{"compound": "amorphous Ge₇Sb₂₃Se₂₀S₅₀", "method": "r²SCAN+rVV10", "remark": "a learned potential made the glass; this method failed its lab check; its conductivities tend to be low", "κAF at 600 K [W m⁻¹ K⁻¹]": 0.156}
{"compound": "GdSn₂TaV₈O₂₈", "space_group": "P-1", "method": "hybrid DFT (HSE06)", "calculated VBM–CBM gap [eV]": 4.0}
{"compound": "Ag₂BeSnSe₄", "space_group": "I-42m", "method": "HSE06 + spin-orbit coupling", "number density of carriers of each sign without doping at 600 K [per cm³]": 2.8e+16, "number density of carriers of each sign without doping at 900 K [per cm³]": 6.1e+17}
{"compound": "Fe₂As₂O₇·2H₂O", "space_group": "P2₁/c", "method": "r²SCAN+U", "average volume per atom [Å3/atom]": 11, "experimental value": "volume = 10.61 Å³/atom (120 K, diffraction)"}
{"compound": "Sr₄(BO₃)₂(O₂)", "space_group": "P-1", "method": "DFT (r2SCAN)", "24 component of the elastic stiffness tensor in Voigt notation [GPa]": -10.5, "25 component of the elastic stiffness tensor in Voigt notation [GPa]": 6.1, "26 component of the elastic stiffness tensor in Voigt notation [GPa]": -8.1, "34 component of the elastic stiffness tensor in Voigt notation [GPa]": -11.0, "35 component of the elastic stiffness tensor in Voigt notation [GPa]": 10.0, "36 component of the elastic stiffness tensor in Voigt notation [GPa]": -13.0}
{"compound": "amorphous In66Sn23Zr11 oxide", "method": "r²SCAN+rVV10", "remark": "a learned potential made the glass", "vibrational specific heat (harmonic, T = 100 K) [J/g·K]": 0.164, "vibrational specific heat (harmonic, T = 150 K) [J/g·K]": 0.241, "vibrational specific heat (harmonic, T = 200 K) [J/g·K]": 0.299, "vibrational specific heat (harmonic, T = 250 K) [J/g·K]": 0.342, "vibrational specific heat (harmonic, T = 300 K) [J/g·K]": 0.372, "vibrational specific heat (harmonic, T = 400 K) [J/g·K]": 0.410}
{"compound": "Ba₆AgBi₂I₃", "space_group": "C2/m", "method": "hybrid DFT (HSE06)", "largest magnitude of the magnetisation integrated over one Ag-centred atomic sphere [μB]": 0.12}
{"compound": "NaAmO2", "space_group": "I41/amd", "method": "DFT (r2SCAN)", "magnetic moment at the Am site [μB]": 5.46, "magnetic moment at the O site [μB]": -0.09}
{"compound": "Li₂FeAlO₄", "space_group": "C222₁", "method": "r²SCAN+U", "density ρ [g/cm3]": 3.03, "decomposition energy (negative if stable) [meV/atom]": 44}
{"compound": "CuBS₂", "space_group": "P2₁", "system": "hole transport", "method": "HSE06 + spin-orbit coupling", "maximum S²σ/τ at 300 K [×10¹⁰ W/(m K² s)]": 23, "maximum S²σ/τ at 600 K [×10¹⁰ W/(m K² s)]": 46, "maximum S²σ/τ at 900 K [×10¹⁰ W/(m K² s)]": 62}
{"compound": "beta-AlF₃", "system": "(010) surface plane, terminated by half a plane of Al, with F beneath, from the bulk band edges", "method": "hybrid DFT (HSE06)", "surface EA [eV]": 2.6}
{"compound": "Ho₃Cu₄Si₄", "space_group": "Immm", "method": "DFT (r2SCAN)", "imaginary part of the interband dielectric function at 3 eV": 17, "imaginary part of the interband dielectric function at 5 eV": 10}
{"compound": "ZnB₃As₃Se", "space_group": "R3m", "method": "DFT (r2SCAN)", "magnetic moment per atom [μB/atom]": 0.0}
{"compound": "Li2MgIr3Ni3Ga3", "space_group": "Imm2", "method": "DFT (PBEsol)", "D(E) averaged from about 0.4 eV below to about 0.4 eV above EF [states/eV per atom]": 0.308, "Hill-averaged shear modulus GH [GPa]": 77.09, "E_VRH [GPa]": 201.1, "highest Γ-point phonon frequency of the simulation cell [cm^-1]": 473.7, "ΔE_mix vs. F-43m MgIrNiGa and F-43m LiIrNiGa [meV/atom]": -6.512, "Poisson's ratio (Hill)": 0.304}
{"compound": "1L-PtS₂ supported on Sn(100)", "method": "r²SCAN+rVV10", "rigid work of separation [J/m2]": 0.467, "out-of-plane spacing between the 2D layer and the electrode [Å]": 2.978, "contact work function [eV]": 4.141, "vacuum level change (sheet-covered minus bare surface) [eV]": 0.850}
{"compound": "TlTmTe₂", "space_group": "R-3m", "method": "r²SCAN+rVV10", "remark": "without LO-TO splitting", "highest optical phonon frequency at Γ [cm^-1]": 142}
{"compound": "ScAg₂Zn₂", "space_group": "Cm", "method": "DFT (r2SCAN)", "modulus of elasticity in shear [GPa]": 29.6, "Young's modulus [GPa]": 80.6, "ν": 0.36, "density ρ [g/cm3]": 7.79, "incompressibility K [GPa]": 96.9, "universal anisotropic index": 4.6}
{"compound": "SrPd2F6", "space_group": "C2/m", "method": "r²SCAN+rVV10", "E_form [eV/atom]": -2.2}
{"compound": "Y₂CoPd", "space_group": "P4/mmm", "method": "DFT (r2SCAN)", "11 component of the elastic stiffness tensor in Voigt notation [GPa]": 152, "12 component of the elastic stiffness tensor in Voigt notation [GPa]": 56.0, "13 component of the elastic stiffness tensor in Voigt notation [GPa]": 51.8, "33 component of the elastic stiffness tensor in Voigt notation [GPa]": 152, "44 component of the elastic stiffness tensor in Voigt notation [GPa]": 36.5, "66 component of the elastic stiffness tensor in Voigt notation [GPa]": 42.0}
{"compound": "LiAl₂NbO₆", "space_group": "R3", "method": "SevenNet-0+D3(BJ) (machine-learned potential)", "min. optical phonon freq. at Γ (imag. as negative) [cm^-1]": 208.3}
{"compound": "HfZrSe₆", "space_group": "Pm", "method": "r²SCAN+rVV10", "energy above the convex hull [meV/atom]": 0.0, "cohesive energy per atom [eV/atom]": 4.82, "density ρ [g/cm3]": 6.47, "SOC-corrected formation energy [eV/atom]": -1.205}
{"compound": "Ag5CrCl8", "space_group": "Cmmm", "method": "r²SCAN+U", "conduction-band density-of-states effective mass [m0]": 14, "effective density of states in the conduction band at 300 K [per cm³]": 1.3e+21, "energy separation to the next conduction band of the same spin [eV]": 0.00, "effective mass of a hole (m*h) [m0]": 1.1, "mh* (DOS) [m0]": 2.3, "effective density of states in the valence band at 300 K [per cm³]": 8.9e+19}
{"compound": "CaMgSi", "space_group": "Pnma", "system": "conduction-band electrons", "method": "r²SCAN + spin-orbit coupling", "remark": "The undoped crystal's own electrons and holes change the coefficient by 10 μV/K or more up to 10¹⁸ per cm³ at 300 K, up to 10²⁰ at 600 K and up to 10²⁰ at 900 K, and the second set's often at heavier doping and lower temperature too. Those values hang on the gap, and on giving electrons and holes the same relaxation time. r2SCAN usually makes a gap too narrow. HSE06 gives these bands a gap of 0.29 eV", "Seebeck coefficient (1e+18 cm⁻³ doping, 900 K) [μV K⁻¹]": -31, "Seebeck coefficient (1e+19 cm⁻³ doping, 900 K) [μV K⁻¹]": -57, "Seebeck coefficient (1e+20 cm⁻³ doping, 900 K) [μV K⁻¹]": -204, "Seebeck coefficient (1e+21 cm⁻³ doping, 900 K) [μV K⁻¹]": -130}
{"compound": "SrAu₂In", "space_group": "P6₃/mmc", "system": "neutral In antisite on the Au site, 32-atom simulation cell", "method": "r²SCAN+SOC", "D(E) averaged from about 0.4 eV below to about 0.4 eV above EF [states/eV per atom]": 0.431}